Simulation summary

Crystal; Symmetry; Case; Functional; Remark; Result; lab value
orthorhombic Ti₂RuAl₅; Cmmm, #65; -; optB88-vdW; -; calculated E_g 0.00 eV; -
orthorhombic Ta₄GeSn₃; Cmmm, #65; -; HSE; -; calculated E_g 0.00 eV; -
monoclinic InGaCl₆; C2, #5; -; HSE06+D3; -; "ρ_calc 3.202 g/cm³; ⟨d_NN⟩ 2.393 Å; lattice parameter along the a axis 6.265 Å; length of lattice vector b 10.85 Å; unit-cell parameter c 6.398 Å; lattice angle β of the conventional cell 108.6 °"; -
GeAs4Te7; P-3m1; -; r2SCAN+rVV10 shifted to the HSE06 gap; -; "calculated E_onset − E_g 0.10 eV; lowest photon energy with direct absorption coefficient α_dir ≥ 10 μm⁻¹ 0.78 eV; direct contribution to the absorption coefficient at 589 nm 140 per μm; theoretical maximum power conversion efficiency of a 0.5 μm thick solar cell from direct absorption 14.5 %"; -
orthorhombic AgCuS; Cmcm, #63; -; r²SCAN; -; "V_zz(S) -4.28 ×10²¹ V/m²; asymmetry parameter η of the S EFG tensor 0.75; abs(C_Q) for S 7.18 MHz; maximum sulfur nuclear quadrupole resonance (NQR) frequency 3.91 MHz"; -
tetragonal Y₂InGe₂; P4/mbm, #127; -; r²SCAN; -; "absorptive part of the interband relative permittivity at 0.5 eV 31; absorptive part of the interband relative permittivity at 0.75 eV 26; absorptive part of the interband relative permittivity at 1 eV 29; absorptive part of the interband relative permittivity at 1.25 eV 31; absorptive part of the interband relative permittivity at 1.5 eV 26; absorptive part of the interband relative permittivity at 2 eV 22"; -
SrGaAsO; P63mc; holes; HSE06 + spin-orbit coupling; -; "thermoelectric power at 300 K and a carrier density of 1e+18 cm⁻³ 388 uV/K; thermoelectric power at 300 K and a carrier density of 1e+19 cm⁻³ 204 uV/K; thermoelectric power at 300 K and a carrier density of 1e+20 cm⁻³ 87 uV/K; thermoelectric power at 300 K and a carrier density of 1e+21 cm⁻³ 40 uV/K"; -
tetragonal PuOs₂Si₂; I4/mmm, #139; -; r²SCAN; -; "nearest-neighbour Os–Si distance 2.39 Å; nearest-neighbour Pu–Si distance 3.20 Å"; -
orthorhombic Rb₂MnAlSe₄; Fddd, #70; -; r2SCAN+rVV10; -; "average net Bader charge per Rb atom 0.83 e; average net Bader charge per Mn atom 1.06 e; average net Bader charge per Al atom 2.23 e; average net Bader charge per Se atom -1.24 e"; -
pyrite-type SiO₂; Pa3̄, #205; -; r2SCAN+D4; -; atomic volume 7.3 Å³ per atom; SiO2 (P3121): volume = 12.58 Å³/atom (diffraction)
monoclinic Li₆Ho(BO₃)₃; P2₁/c, #14; substitutional magnesium impurity at the lithium site, site 4e at 0.22 0.21 0.87; r2SCAN with HSE06 band edges; -; "unpaired-electron count n_unp at a net charge of +1 0.00; unpaired-electron count n_unp at a net charge of 0 1; unpaired-electron count n_unp at a net charge of -1 0.00"; -
Ni8AlB2; C2/m; -; r²SCAN; -; "volume-specific absorption cross-section σ_abs/V of a small sphere in H₂O (400–700 nm) 21 μm²/μm³; volume-specific absorption cross-section σ_abs/V of a small sphere in H₂O (700–1350 nm) 4.4 μm²/μm³"; -
β-V₂O₅; P2₁/m, #11; substitutional molybdenum impurity at the vanadium site, site 2e at 0.74 0.25 0.22; HSE; further charges may be stable; "(+1/0) CTL above the VBM 2.42 eV; (+1/0) CTL below the CBM 0.47 eV"; -
rhombohedral CdMg₃S₃Te; R3m, #160; -; PET-OMat-S (machine-learned potential); -; "isotropic shear modulus μ (Hill approximation) 16.89 GPa; modulus of elasticity (Hill average) 45.29 GPa; elastic modulus C11 73.46 GPa; elastic modulus C12 36.16 GPa; elastic modulus C13 32.10 GPa; elastic modulus C33 78.49 GPa"; -
tetragonal AgGaSnS₄; I4̄, #82; -; r2SCANh; -; atomic volume 24.2 Å³ per atom; -
LiTl2TiBr6; C2/m; -; HSE; -; calculated E_g 2.43 eV; -